tetragonal ScTi$_4$N$_5$ in I4/m, spin-orbit: if heavy
functional: linear response in r²SCAN
electron-phonon coupling λ: 0.70

orthorhombic NbGe$_2$ in Pnma
functional: linear response in r²SCAN
electron-phonon coupling λ: 0.63
measured: NbGe2 (P6422): electron–phonon coupling constant = 0.51 (single crystal, by McMillan's formula, inverted McMillan equation)

orthorhombic BeNbTe in Cmcm
functional: linear response in r²SCAN
electron-phonon coupling λ: 0.77